First-principles data

crystal	symmetry	system	method	remark	result	lab value
reidite (ZrSiO₄)	-	-	HSE	-	length of lattice vector a 4.730 Å; length of lattice vector c 10.49 Å	a = 4.776, c = 10.62 Å (diffraction)
C₂N₂	Pbca, no. 61	-	HSE06+D3	-	length of lattice vector a 6.138 Å; unit-cell edge length b 7.175 Å; length of lattice vector c 6.333 Å; density 1.239 g cm⁻³; average nearest-neighbour interatomic distance 1.153 Å; min. N–1NN distance 1.153 Å	-
MgCd₂Sn₂O₅	Cm, no. 8	-	GGA-PBEsol	doubtful	length of lattice vector a 12.30 Å	-
CrTi₂ZrN₄	P4/mmm, no. 123	-	GGA-PBEsol	-	length of lattice vector a 4.292 Å; length of lattice vector c 4.296 Å	-
LiNbO₃	Pm, no. 6	P at the O position (PO) (2-fold site), substituted fraction x = 1/18	r²SCAN	-	length of lattice vector a 3.822 Å; unit-cell edge length b 3.875 Å; length of lattice vector c 4.466 Å; avg. dopant–NN distance 2.363 Å; atomic volume change ΔΩ/Ω_0 5.618 %	-
MgPb₂Se₃	P3̄m1, no. 164	-	r²SCAN	-	length of lattice vector a 8.376 Å; length of lattice vector c 10.46 Å	-
Co₃Si	P6₃/mmc, no. 194	+1% uniaxial deformation along [0001]	r²SCAN	-	length of lattice vector a 4.881 Å; length of lattice vector c 3.948 Å; density 8.353 g cm⁻³; average nearest-neighbour interatomic distance 2.425 Å; min. Si–1NN distance 2.427 Å; longest Si bond length in the first coordination shell 2.441 Å	unstrained Co3Si (P63/mmc): a = 4.98, c = 4.07 Å (powder)
dolomite-type SrMgC₂O₆	-	Ga at the C position (GaC), substituted fraction x = 1/8	r²SCAN	-	length of lattice vector a 4.967 Å; length of lattice vector c 16.57 Å; average nearest-neighbor distance at the 3-coordinate dopant site 1.750 Å; atomic volume change ΔΩ/Ω_0 2.944 %	-
ZrGeSiN₄	Imma, no. 74	biaxially strained by +0.5% in the (001) plane	r²SCAN	-	length of lattice vector a 5.985 Å; unit-cell edge length b 6.001 Å; length of lattice vector c 8.406 Å; density 5.455 g cm⁻³; average nearest-neighbour interatomic distance 1.892 Å; min. N–1NN distance 1.756 Å	-
C₅H₇N₁₁O₆	P1̄, no. 2	P = 2 GPa	rVV10	-	length of lattice vector a 6.426 Å; unit-cell edge length b 7.064 Å; length of lattice vector c 11.80 Å; density 2.017 g cm⁻³; average nearest-neighbour interatomic distance 1.186 Å; min. H–1NN distance 1.024 Å	C5H7N11O6 (P-1): a = 6.843, b = 7.191, c = 12.012 Å (single crystal, 150 K, single-crystal X-ray diffraction, on the paper's own axes)
BiOCl	-	two-dimensional (2D) nanosheet	r²SCAN	-	length of lattice vector a 3.868 Å; average nearest-neighbour interatomic distance 2.566 Å; geometric thickness (center to center of the outermost atoms) 5.327 Å	-
La₁₀OSe₁₄	I4₁/acd, no. 142	-	revPBE	-	length of lattice vector a 16.124 Å; length of lattice vector c 21.355 Å	a = 15.92, c = 21.065 Å (293 K, diffraction)
NdScO3	Pnma	-	rev-vdW-DF2	-	length of lattice vector a 5.803 Å; unit-cell edge length b 8.013 Å; length of lattice vector c 5.576 Å	a = 5.776, b = 8.003, c = 5.576 Å (orthorhombic perovskite, Pnma setting, powder X-ray diffraction, on the paper's own axes)
Na₃In₃SeS₅	P31m, no. 157	-	HSE	-	length of lattice vector a 6.626 Å; length of lattice vector c 6.841 Å; density 4.167 g cm⁻³; average nearest-neighbour interatomic distance 2.698 Å; min. Na–1NN distance 2.880 Å; longest Na bond length in the first coordination shell 2.966 Å	-
Ti₄CoS₈	C2/m, no. 12	-	GGA-PBEsol	-	length of lattice vector a 10.96 Å; unit-cell edge length b 6.674 Å; length of lattice vector c 7.893 Å; density 4.009 g cm⁻³; average nearest-neighbour interatomic distance 2.327 Å; β angle of the conventional unit cell 133.3 °	b = 6.804 Å (neutron powder diffraction, on the paper's own axes)
Ca2AlNbO6	P21/c	-	HSEsol	-	length of lattice vector a 5.313 Å; unit-cell edge length b 5.381 Å; length of lattice vector c 9.217 Å; lattice angle β 125.07 °	a = 5.378, b = 5.415 Å (X-ray powder diffraction, on the paper's own axes)
TiAg₆Al₅	Cmmm, no. 65	biaxially strained by +1.5% in the (001) plane	r²SCAN	-	length of lattice vector a 4.124 Å; unit-cell edge length b 12.44 Å; length of lattice vector c 7.738 Å; density 6.943 g cm⁻³; average nearest-neighbour interatomic distance 2.776 Å; min. Al–1NN distance 2.727 Å	-
InGa2AlSb4	I-42m	-	r²SCAN	-	length of lattice vector a 6.242 Å; length of lattice vector c 12.51 Å	-
Hf₂ZrS₂Se₄	C2/m, no. 12	biaxially strained by -2% in the (001) plane	r²SCAN+D3(BJ)	-	length of lattice vector a 13.60 Å; unit-cell edge length b 3.649 Å; length of lattice vector c 8.959 Å; density 6.418 g cm⁻³; average nearest-neighbour interatomic distance 2.603 Å; min. Hf–1NN distance 2.528 Å	-
BeCd4S5	I-4	+0.75% biaxial strain in the (001) plane	HSE	-	length of lattice vector a 9.002 Å; length of lattice vector c 5.638 Å; density 4.500 g cm⁻³; average nearest-neighbour interatomic distance 2.337 Å; min. Be–1NN distance 2.140 Å; longest Be bond length in the first coordination shell 2.140 Å	-
Ge₂N₂O	Cmc2₁, no. 36	Br at the N position (BrN), substituted fraction x = 1/16	r²SCAN	-	length of lattice vector a 9.630 Å; unit-cell edge length b 5.778 Å; length of lattice vector c 5.175 Å; average nearest-neighbor distance at the 3-coordinate dopant site 2.589 Å; atomic volume change ΔΩ/Ω_0 4.083 %	-
calcite-type NiCO₃	-	-	r²SCANh	-	length of lattice vector a 4.585 Å; length of lattice vector c 14.659 Å	a = 4.612, c = 14.735 Å (calcite type)
chalcopyrite CuAlS₂	-	-	BEEF-vdW	-	length of lattice vector a 5.374 Å; length of lattice vector c 10.570 Å	a = 5.323, c = 10.44 Å (chalcopyrite, 298 K)
CuSCN	Pbca	-	vdW-DF-cx	-	length of lattice vector a 6.543 Å; unit-cell edge length b 10.984 Å; length of lattice vector c 7.093 Å	a = 6.662, b = 10.994, c = 7.224 Å (diffraction, on the paper's own axes)